1. rutile vanadium(IV) oxide (No. 136): DFT-r2SCAN bulk modulus K 242 GPa [measured: VO2 (monoclinic M1, P21/c): bulk modulus = 194 GPa (single crystal, 300 K, single-crystal XRD equation of state)]
2. perovskite potassium trifluoromagnesate (No. 221): DFT-PBEsol bulk modulus K 75 GPa [measured: bulk modulus = 75.6 GPa (perovskite, single crystal, 298 K, adiabatic, ultrasonic pulse)]
3. NaCl-type lithium hydride: DFT-PBEsol bulk modulus K 38 GPa [measured: bulk modulus = 31.67 GPa (single crystal, 298 K, natural Li isotopes, adiabatic)]
4. NaCoZnH6 (P3m1): DFT-r2SCAN bulk modulus K 24 GPa
5. cubic perovskite Cl3CsHg: r2SCAN+rVV10 bulk modulus K 37 GPa
6. cubic CoPtBe2 intermetallic (No. 225): DFT-r2SCAN bulk modulus K 225 GPa
7. tetragonal Co2ZrSi2 (cobalt zirconium silicide) (No. 139), 20 GPa: DFT-PBEsol bulk modulus K 284 GPa
8. YCd (Pm-3m): DFT-PBEsol bulk modulus K 64 GPa
9. tetragonal TiWN (titanium tungsten nitride) (No. 129): PET-MAD-S 1.6 (machine-learned potential) bulk modulus K 217 GPa
10. rock-salt ScBi (Fm-3m): revTPSS bulk modulus K 63 GPa
11. tetragonal ordered GaP0.5Sb0.5 (No. 115): PET-OMAD-S (machine-learned potential) bulk modulus K 61 GPa
12. 2H-stannic sulfide, under biaxial strain of +2% in the (0001) plane: PBE+D3(BJ) bulk modulus K 32 GPa [measured: SnS2 (berndtite, P-3m1): bulk modulus = 29 GPa (single crystal, isothermal, linear P-V fit to 5 GPa, static compression)]
13. tetragonal ordered In0.5Ga0.5N (No. 115), under uniaxial strain of +1.2% in the [001] direction: DFT-PBEsol bulk modulus K 157 GPa
14. carobbiite (potassium fluoride), 10 GPa: DFT-PBE bulk modulus K 74 GPa [measured: KF (Fm-3m) at ambient pressure: bulk modulus = 31.6 GPa]
15. tetragonal LuRu2Si2 (lutetium ruthenium silicide) (No. 139): PET-OMAD-S (machine-learned potential) bulk modulus K 159 GPa
16. trigonal zinc silicon nitride (No. 156), under biaxial strain of +1% in the (0001) plane: DFT-PBEsol bulk modulus K 175 GPa
17. calcite lutetium orthoborate (No. 167): PET-OMAD-S (machine-learned potential) bulk modulus K 110 GPa
18. cubic KBaRe2O6 (potassium barium rhenium oxide) (No. 225): DFT-r2SCAN bulk modulus K 207 GPa
19. trigonal CHf2N2Ti (No. 164): DFT-r2SCAN bulk modulus K 266 GPa
20. orthorhombic Ta2NiB2 (tantalum nickel boride) (No. 71): DFT-r2SCAN bulk modulus K 289 GPa
21. cubic Li2PdIn intermetallic (No. 216): PET-OMAD-S (machine-learned potential) bulk modulus K 65 GPa
22. hexagonal Zr2TaHfN4 (zirconium tantalum hafnium nitride) (No. 187): DFT-r2SCAN bulk modulus K 285 GPa
23. trigonal SrMg2N2 (strontium magnesium nitride) (No. 164), under biaxial strain of -0.8% in the (0001) plane: DFT-PBEsol bulk modulus K 104 GPa
24. monoclinic CsAlTiO4 (cesium aluminum titanium oxide) (No. 12): r2SCAN+rVV10 bulk modulus K 43 GPa